[HSE06 with r2SCAN's spin-orbit shift] phosphorene on PdSe2: theoretical lower sheet's gap = 2.252 eV, theoretical upper sheet's gap = 1.554 eV
[r2SCAN+rVV10] triclinic C₉H₁₂O₈Zn (#2): electron density of states mass = 4.3 m_e, effective density of conduction states at 300 K = 2.2e+20 per cm³, distance to the next conduction band = 0.57 eV, hole mass = 30 m_e, hole density of states mass = 12 m_e, effective density of valence states at 300 K = 1.1e+21 per cm³
[r2SCAN] cubic BiRh₂ (#225): volume = 19.4 Å³/atom
[r2SCAN] FrPtTl (C2/m): resistivity times mean free path along worst axis = 50.4 ×10⁻¹⁶ Ω m²
[r2SCAN+rVV10] monolayer antimonene on Ni(100): unrelaxed work of separation = 1.90 J/m², spacing = 2.16 Å, work function of the contact = 5.06 eV, change of vacuum level on adding the sheet = -0.627 eV
[r2SCAN] rhombohedral AgRh₂Mg₄ (#166): field gradient Vzz (Ag) = 1.69 ×10²¹ V/m², field gradient's asymmetry (Ag) = 0.00
[r2SCAN+rVV10] trigonal InYCaCl₆ (#163): energy above hull = 33 meV/atom, cohesive energy = 4.24 eV/atom, density = 2.73 g/cm³
[r2SCAN] tetragonal In₅RuHf (#123): colour CIELAB (L*) = 74, colour CIELAB (a*) = 2, colour CIELAB (b*) = -4, colour CIELAB (C*) = 4
[r2SCAN+rVV10] CaLaCuTeSe2 (Cmcm): distance to the next valence band = 0.07 eV
[r2SCAN with HSE06 band edges] triclinic In₄Bi₃S₁₀ (#2), H interstitial: transition level above valence band (+1/-1) = 1.31 eV, transition level below conduction band (+1/-1) = 0.27 eV
[HSE06] CuSO4 (Pnma): sizes of the largest moments within atomic spheres (Cu) = 0.80 μB; vs experiment: ordered moment = 1 μB (powder, for Cu, neutron diffraction)
[r2SCAN+U] triclinic V₂O₃ (#2): electron mass (at 23° from [110]) = 5.9 m_e, electron mass (at 4° from [101]) = 18 m_e